| Compound | Space group | Case | Method | Remark | Result | lab value |
|---|---|---|---|---|---|---|
| orthorhombic HfMn6Al6 | Imm2 | - | r2SCAN meta-GGA | - | electric field gradient Vzz at Hf 6.76 ×10²¹ V/m²; EFG asymmetry parameter η at the Hf site 0.08; modulus of the hafnium nuclear quadrupole coupling e²Qq/h 551 MHz; Hf NQR frequency ν_NQR (highest line) 118 MHz | - |
| orthorhombic MgRhCuIn | Pmmm | - | r2SCAN meta-GGA | - | g(EF) 0.42 per eV per atom | - |
| tetragonal BeZn2P2 | P4_2/nmc | - | r2SCAN meta-GGA | - | misfit strain for the best symmetry-preserving match to Si(001) 0.3 %; minimal coincident interface area (MCIA) with Si(001) at 2% tolerance 59 Å²; lattice mismatch strain with Si(001) for the best simple match that retains symmetry 0.3 %; misfit strain for the best simple lattice match to Si(001) 0.3 % | - |
| rhombohedral Zr2Rh3Si | R-3m | - | r2SCAN meta-GGA | - | interband contribution to ε2 at 3 eV 17; interband contribution to ε2 at 5 eV 9.4 | - |
| monoclinic CuCdGaS3 | Cm | fluorine-on-sulfur substitution, Wyckoff position 2a (0.51, 0, 0.23) | HSE06 hybrid DFT | - | ε(0/+) − Ev 1.39 eV; donor ionization energy (0/+) 0.02 eV | - |
| rhombohedral Tl2Ga2Se3Te | R3m | +0.8% (0001) biaxial strain | HSE06+D3(BJ) | - | mean atomic volume 28 Å^3/atom | - |
| orthorhombic barium magnesium fluoride (BaMgF4) | Cmc2_1 | - | HSE06 hybrid DFT | - | theoretical direct band gap 9.47 eV | optical gap 9.5 eV (absorption onset from transmission and excitation spectra) |
| cubic NiAl(110) with a cubic Cr(110) overlayer | - | - | r²SCAN+rVV10 | - | work per unit area to separate the interface into two free surfaces 4.86 J/m2; shortest interatomic distance across the interface 2.55 Å; Φ(Cr) − Φ(NiAl) 0.14 eV | - |
| monoclinic CuMg2V2O8 | P2_1/c | - | HSE06, on the structure from r²SCAN, of the electrons alone, at long wavelengths | - | birefringence 0.100; refractive index 1.966 | - |
| rhombohedral PdNi2Sn4 | R-3m | under 12 GPa | HSE12 | - | mean atomic volume 17 Å^3/atom | - |
| orthorhombic ordered PbSe0.4Te0.6 (100) surface | Immm | thickness t = 6.7 Å | r2SCAN meta-GGA | doubtful: the cells may differ in a second way, such as a distortion that only some of them made, so their differences needn't come from the stated change | theoretical smallest direct gap 0.618 eV | - |
| monoclinic Ga2Ge2O7 | P2_1/c | bismuth-on-germanium substitution, 1 in every 8 substituted | DFT (PBEsol) | - | cell spin magnetic moment 1 μ_B; maximum local spin moment 0.226 μ_B | - |
| GaAl2N3 | Cc | Ga vacancy | r²SCAN with HSE06 band edges | - | emission linewidth at 300 K for electron capture by the -2 charge state 0.56 eV | - |
| triclinic ordered NiGe0.125Si0.875 | P-1 | temperature: 600 K | r2SCAN meta-GGA | - | phonon frequency below which 50% of the heat is carried 73 cm⁻¹; phonon frequency below which 90% of the heat is carried 137 cm⁻¹ | - |
| monoclinic Y2NiGa | P2_1/m | - | r2SCAN meta-GGA | - | ε1 at 633 nm -3.4; Im(ε) at 633 nm 15 | - |
| monoclinic Ca2CdTeO6 | P2_1/c | - | r2SCAN meta-GGA | - | electric field gradient Vzz at Ca -2.85 ×10²¹ V/m²; EFG asymmetry parameter η at the Ca site 0.62; modulus of the calcium nuclear quadrupole coupling e²Qq/h 2.81 MHz; Ca NQR frequency ν_NQR (highest line) 0.578 MHz; electric field gradient Vzz at Cd -3.37 ×10²¹ V/m²; EFG asymmetry parameter η at the Cd site 0.33 | - |
| rhombohedral Ga4Te2SeS | R3m | - | PET-MAD-S 1.6+D3(BJ) (machine-learned potential) | - | frequency of the lowest Γ-point optical mode (negative values denote imaginary frequencies) 20.35 cm⁻¹ | - |
| orthorhombic Sr2ZrO4 | Pbam | iron-on-zirconium substitution | r²SCAN with HSE06 band edges | further charges may be stable | unpaired-spin count for q = +1 3; unpaired-spin count for q = 0 4; unpaired-spin count for q = -1 5; unpaired-spin count for q = -2 4 | - |
| orthorhombic Zn2TaN3 | Cmc2_1 | titanium-on-tantalum substitution, chemical potentials set by the host's decomposition products | r²SCAN with HSE06 band edges | - | formation energy at the VBM for charge state +2 1.70 eV; formation energy at the VBM for charge state +1 2.55 eV; formation energy at the VBM for charge state -1 2.73 eV | - |
| trigonal KSrRhF6 | P312 | - | HSE06 hybrid DFT | - | theoretical smallest direct gap 4.578 eV | - |
| BaSr2S3 | P-3m1 | electrons | r²SCAN+SOC | - | thermopower at 300 K for a doping level of 1e+18 cm⁻³ -502 uV/K; thermopower at 300 K for a doping level of 1e+19 cm⁻³ -306 uV/K; thermopower at 300 K for a doping level of 1e+20 cm⁻³ -130 uV/K; thermopower at 300 K for a doping level of 1e+21 cm⁻³ -32 uV/K | - |
| monoclinic IGZO (InGaZnO4) | P2/m | nitrogen–zinc complex (N_{O}–Zn_{Ga}), ordered mixed crystal | r2SCAN meta-GGA | - | binding energy of the complex (positive if bound) for N_{O}^{0} + Zn_{Ga}^{-} -> (N_{O}–Zn_{Ga})^{-} -0.13 eV; binding energy of the complex (positive if bound) for N_{O}^{-} + Zn_{Ga}^{-} -> (N_{O}–Zn_{Ga})^{2-} -0.62 eV | - |
| W(110) [Im-3m] with a cubic CaF2(110) overlayer | - | - | r²SCAN+rVV10 | an idealized interface; this method failed its lab check | frozen-ion inverse interfacial capacitance 0.8 m²/F; ΔEOT in the optical (ion-clamped) limit 0.3 Å | - |
| rhombohedral Bi2Te2Se(0001)/rhombohedral InGaZnO4(11-20) stack | - | - | r²SCAN+rVV10 with HSE06 band edges | - | band offset VBM(Bi2Te2Se) − VBM(InGaZnO4) 1.12 eV; band offset CBM(Bi2Te2Se) − CBM(InGaZnO4) -1.57 eV | - |
| monoclinic EuUI6 (010) surface | C2/c | outermost layer 2 I, subsurface EuUI4 | r²SCAN+rVV10 | - | local magnetic moment of the topmost Eu atoms 6.82 μ_B; local magnetic moment of the topmost U atoms 2.03 μ_B | - |
| monoclinic Rb2C6O4Br2·2H2O | P2_1/c | - | r²SCAN+rVV10 | - | 44 component of the elastic stiffness tensor in Voigt notation 12.8 GPa; 55 component of the elastic stiffness tensor in Voigt notation 10.4 GPa; 66 component of the elastic stiffness tensor in Voigt notation 12.7 GPa; 15 component of the elastic stiffness tensor in Voigt notation -3.9 GPa; 25 component of the elastic stiffness tensor in Voigt notation -3.1 GPa; 35 component of the elastic stiffness tensor in Voigt notation -8.2 GPa | - |
| triclinic FrMn2O4 | P-1 | - | r²SCAN+U | - | mean atomic volume 16 Å^3/atom | - |
| triclinic FeNi4Ru | P-1 | - | r2SCAN meta-GGA | - | ρ × λ (worst axis) 16.3 ×10⁻¹⁶ Ω m²; current spin polarization 40 % | - |
| orthorhombic In4GaAsSb4 | Imm2 | - | HSE06 hybrid DFT | - | theoretical band gap Eg 0.2 eV | - |
| Mg2PbSnSe4 | P2/m | on the lattice of Mg2PbSnS4 | HSE06 hybrid DFT | - | theoretical smallest direct gap 0.534 eV | - |
| C14H8N6O4Pb | P21212 | - | HSE06 hybrid DFT | - | theoretical direct band gap 3.00 eV; theoretical SOC-corrected band gap 2.89 eV; theoretical minimum direct band gap with spin-orbit coupling 2.89 eV | - |
| TaMnIr2 | Pmmm | at 6 GPa | MGGAC | not the ground state | DOS within ~0.4 eV of EF 0.638 states/eV per atom; maximum local spin moment 3.116 μ_B | - |